DFT results

We ran PBEsol on BaAlGeH [P3m1] (at 8 GPa) and found that its elastic constant C33 is 80.44 GPa, its elastic constant C44 is 67.56 GPa, its Poisson's ratio (Hill average) is 0.230, its longitudinal speed of sound in a polycrystal is 5.283 km/s, its transverse speed of sound in a polycrystal is 3.127 km/s and its elastic Debye temperature is 392.4 K.
We ran PBEsol on AgLi [I4_1/amd, No. 141] and found that its density of states within about 0.2 eV of the Fermi level is 0.318 states/eV per atom, its mean Fermi velocity is 8.881 10⁵ m/s, its Drude plasma energy (mean over directions) is 6.834 eV, its Drude plasma energy (in the basal plane) is 6.254 eV, its Drude plasma energy (along c) is 7.868 eV and its resistivity times mean free path, ρλ (mean over directions) is 10.42 10⁻¹⁶ Ω m².
We ran LDA on YScGa2N4 [P4mm] (on the lattice of YScIn2N4) (remark: doubtful: the gap is so narrow that the bands may be inverted) and found that its mean electron mass is 0.10 m_e.
We ran PBEsol on ordered Ge1.5Si1.5N4 [P-6, No. 174] and found that its computed widest gap near the Fermi level is 3.176 eV and its computed gap between filled and empty levels is 3.176 eV.
We ran PBEsol on ordered AlAs0.2Sb0.8(11-20) [R3m, No. 160] (4.3 Å film) and found that its surface ionization energy is 5.2 eV.
We ran r²SCAN on UIn5 [Cmmm, No. 65] and found that its density is 8.83 g/cm³, its cohesive energy is 3.02 eV/atom and its states at Fermi level is 0.467 per eV per atom.
When Ga20In16N36:Sr (thickness 1000 nm, background doping 7e16 cm⁻³) is calculated with VASP (HSE06 on PBE+U geometries), the level above the valence edge is 0.7863 eV, the open-circuit voltage is 1.26 V and the log10 of the dark current is -15.9 A/cm².
We ran PET-OMat-S (machine-learned potential) on CsAu3Te2 [P-3m1, No. 164] and found that its volume is 40 Å³/atom.
We ran LAK on Pt2Al3 [P-3m1, No. 164] and found that its computed band gap is 0.0 eV.
When Nb2Re [I4/mmm, No. 139] is calculated with r²SCAN, the density is 12.25 g/cm³, the cohesive energy is 7.09 eV/atom and the states at Fermi level is 0.39 per eV per atom.
When Ru4Al3Si [Im-3m, No. 229] is calculated with optB88-vdW (remark: doubtful: it includes the strain energy of another functional's geometry), the energy of mixing from RuAl and RuSi in the Pm-3m structure is -41.11 meV/atom.
We ran PET-OMAD-S (machine-learned potential) on K3OI [Pm-3m, No. 221] (at 6 GPa) and found that its mean lattice thermal conductivity at 300 K is 1.669 W/(m K) and its mean lattice thermal conductivity at 300 K with a single isotope of each element is 1.675 W/(m K).
We ran PBE on TaRh2CuAl8 [Cmmm, No. 65] and found that its density of states within about 0.4 eV of the Fermi level is 0.405 states/eV per atom.
We ran PBE on La2Ce2Al3O10 [I4/mmm, No. 139] and found that its largest atomic moment is 0.87 μB, its magnetisation is 0.13 T, its size of the spin polarisation at Fermi level is 88 % and its lead of parallel spins over the best other order is 0.0 meV per magnetic atom.
We ran HSE06 on BaSbO2Cl [Cmcm, No. 63] and found that its computed least direct gap is 4.04 eV.
We ran HSE06@PBE on trimagnesium diantimonide [P-3m1, No. 164] and found that its computed smallest direct gap is 1.736 eV.
We ran MACE-MPA-0+D3(BJ) (machine-learned potential) on a two-dimensional (2D) nanosheet of Mo3SSe3Te2 [Cm, No. 8] (1 layer) and found that its cleavage energy is 0.5 J/m2.
We ran PBEsol on Cu3Al2GaO6 [C2/m] and found that its bulk modulus is 177 GPa.
We ran PBE on CrMnAs [P4/nmm, No. 129] and found that its volume is 14 Å³/atom.
As measured, Ti (P63/mmc) at ambient pressure has a volume of 17.66 Å³/atom (diffraction). We ran PBEsol on hcp titanium (at 10 GPa) and found that its volume is 15 Å³/atom.
When K2Sb2B2O7 [P-3m1, No. 164] (start: PBE) is calculated with GW (G0W0 from PBE), the computed band gap is 4.5 eV.
When a two-dimensional (2D) nanosheet of ordered Cd0.75Zn0.25Cl2 is calculated with RPBE, the computed smallest direct gap is 4.429 eV.
We ran r2SCAN+rVV10 on GeTe [Pnma] and found that its computed Kane energy of the transition across the least direct gap is 0.03 eV and its computed height of the onset of absorption above the band gap is 0.68 eV.
We ran LDA on PbTa2O6 [P-31m] and found that its mean electron mass is 0.85 m_e.